First-principles data

| compound | symmetry | case | method | remark | calculated band-gap energy [eV] | measured |
|---|---|---|---|---|---|---|
| KNbF6 | P42/mcm | - | HSE06@PBE | - | 8.22 | - |
| β-Si$_{3}$N$_{4}$ | - | (0001)-oriented surface, 5.9 Å thick layer | PBE0@PBE | - | 4.37 | bulk Si3N4 (amorphous): band gap = 5.0 eV (approximate value) |
| fluorite-type CoSi2 | Fm-3m | at 8 GPa | AM05 | - | 0.00 | - |
| BaLa7Bi8 | Pmmm | - | r²SCAN+rVV10 | - | 0.00 | - |
| LaVO$_{3}$ | R$\bar{3}$c | - | DFT (PBEsol) | - | 0.00 | LaVO3 (Pnma): band gap = 1.1 eV (optical spectroscopy) |
| Ba$_{2}$Sb$_{2}$As | Fmmm | - | DFT (PBE) | - | 0.00 | - |
| Ca$_{2}$MgAu$_{3}$P$_{3}$ | P6$_{3}$/mmc | - | r2SCAN meta-GGA | - | 0.00 | - |
| SrCeO3 | Pnma | - | HSE06 hybrid DFT | - | 4.22 | - |
| TmCuSn | F$\bar{4}$3m | - | DFT (PBE) | 4f levels left out | 0.00 | - |
| Sc$_{2}$Ta$_{4}$O$_{2}$Se$_{11}$ | P$\bar{1}$ | - | evGW0 | - | 1.33 | - |
| B$_{4}$As$_{3}$Sb | Cm | -3% equibiaxial strain in (001), other strain components zero | DFT-LDA | - | 0.49 | - |
| RaIn$_{2}$Ga$_{2}$ | I4/mmm | - | DFT (PBEsol) | - | 0.00 | - |
| LiCaP | P6$_{3}$/mmc | - | HSE06 hybrid DFT | - | 1.87 | - |
| rock-salt SrO | - | +1% equibiaxial strain in (111), other strain components zero | PBEsol+D3 | - | 3.15 | unstrained SrO (Fm-3m): band gap = 5.7 eV |
| Rb2K2V4O11 | C2 | - | r²SCAN+U | - | 1.30 | - |
| ordered GeSe$_{0.5}$S$_{0.5}$ | P6$_{3}$mc | - | HSE06 hybrid DFT | - | 0.49 | GeSe0.5S0.5 (alloy, Pnma): band gap = 1.28 eV (optical absorption) |